Calculated properties

tetragonal Ag2Te (P4212); r2SCAN+rVV10; energy above the hull (EAH) 46 meV atom⁻¹; E_coh 2.98 eV atom⁻¹; total density of states (TDOS) at E_F 0.015 per eV per atom; bare electronic specific heat coefficient γ 0.12 mJ/(mol K²); ρ_calc 7.51 g/cm3; spin-orbit-corrected formation energy per atom -0.030 eV atom⁻¹ [measured: Ag2Te (P21/c): cohesive energy 2.82 eV per atom (heats of formation), formation enthalpy -37.3 kJ/mol; Ag2Te (orthorhombic): density 8.4 g/cm³ (298 K)]
triclinic MnSb2F12 (P-1); r2SCAN+U+rVV10; heat capacity at constant volume (50 K) 74 J/(mol K); heat capacity at constant volume (100 K) 158 J/(mol K); heat capacity at constant volume (200 K) 255 J/(mol K); heat capacity at constant volume (298 K) 303 J/(mol K); heat capacity at constant volume (600 K) 352 J/(mol K); heat capacity at constant volume (1000 K) 366 J/(mol K)
Z phase (CrTaN); PBEsol+DMFT; electronic specific-heat coefficient γ 2.904 mJ/(mol K²)
hexagonal Co12Hf2P7 (P-6); DFT-r2SCAN; energy above the hull (EAH) 0.0 meV atom⁻¹; E_coh 5.14 eV atom⁻¹; total density of states (TDOS) at E_F 0.29 per eV per atom; bare electronic specific heat coefficient γ 14.3 mJ/(mol K²); ρ_calc 8.94 g/cm3; spin-orbit-corrected formation energy per atom -0.700 eV atom⁻¹
tetragonal Mo2WTi2Ta (P4/mmm); PBEsol+DMFT; electronic specific-heat coefficient γ 23.484 mJ/(mol K²)
orthorhombic Co2MnCrZr2 (Cmcm), -3% biaxial strain parallel to (100); PBEsol+DMFT; electronic specific-heat coefficient γ 34.794 mJ/(mol K²)
tetragonal Fe2LaSiP (I4mm); DFT-r2SCAN; energy above the hull (EAH) 182 meV atom⁻¹; E_coh 4.95 eV atom⁻¹; total density of states (TDOS) at E_F 0.37 per eV per atom; bare electronic specific heat coefficient γ 4.40 mJ/(mol K²); ρ_calc 6.19 g/cm3
hexagonal Cs7O (P-6m2); DFT-r2SCAN; energy above the hull (EAH) 0.0 meV atom⁻¹; E_coh 1.40 eV atom⁻¹; total density of states (TDOS) at E_F 0.78 per eV per atom; bare electronic specific heat coefficient γ 14.72 mJ/(mol K²); ρ_calc 2.09 g/cm3
orthorhombic Al2Y5O2 (Imma); r2SCAN, harmonic, at constant volume; harmonic vibrational heat capacity at 298 K calculated with r2SCAN 203.4 J/(mol K)
rhombohedral NbHfC (R3m); PBEsol+DMFT; electronic specific-heat coefficient γ 5.028 mJ/(mol K²)
Sr3Pt2Sn4 (C2/m); DFT-r2SCAN; energy above the hull (EAH) 25 meV atom⁻¹; E_coh 4.13 eV atom⁻¹; total density of states (TDOS) at E_F 0.44 per eV per atom; bare electronic specific heat coefficient γ 9.36 mJ/(mol K²); ρ_calc 7.48 g/cm3; spin-orbit-corrected formation energy per atom -0.808 eV atom⁻¹
SrMg2Ge (Cmcm); PET-MAD, harmonic, at constant volume, on a structure that the potential relaxed and DFT didn't; constant-volume heat capacity C_V at 298 K (MLIP, harmonic approximation) 94.4 J/(mol K)
hexagonal Pd6NaSi4 (P-6m2); DFT-r2SCAN; energy above the hull (EAH) 23 meV atom⁻¹; E_coh 4.63 eV atom⁻¹; total density of states (TDOS) at E_F 0.27 per eV per atom; bare electronic specific heat coefficient γ 6.9 mJ/(mol K²); ρ_calc 7.73 g/cm3
NiPtO4 (I41md); r2SCAN+U; energy above the hull (EAH) 36 meV atom⁻¹; total density of states (TDOS) at E_F 0.37 per eV per atom; bare electronic specific heat coefficient γ 5.16 mJ/(mol K²); ρ_calc 8.64 g/cm3; spin-orbit-corrected formation energy per atom -0.761 eV atom⁻¹
ScPd2Ag (P4/mmm); DFT-r2SCAN; energy above the hull (EAH) 11 meV atom⁻¹; E_coh 4.46 eV atom⁻¹; total density of states (TDOS) at E_F 0.21 per eV per atom; bare electronic specific heat coefficient γ 1.96 mJ/(mol K²); ρ_calc 9.35 g/cm3
Sr7CdGa16Te16Se16 (P2), element: Cd; a learned potential, harmonic, on a structure that the potential relaxed and DFT didn't; upper edge divided by lower edge of the lowest-frequency gap in the phonon spectrum computed with a machine-learning force field (1 without a gap) 1.04; vibrational zero-point energy calculated with a machine learning force field 24.7 meV atom⁻¹; vibrational contribution to the entropy at T = 298 K (ML potential) 2268 J/(mol K); MLIP-predicted mean cadmium phonon frequency 74 cm-1; single-axis rms vibrational amplitude of cadmium at 298 K with a machine learning interatomic potential 0.165 Å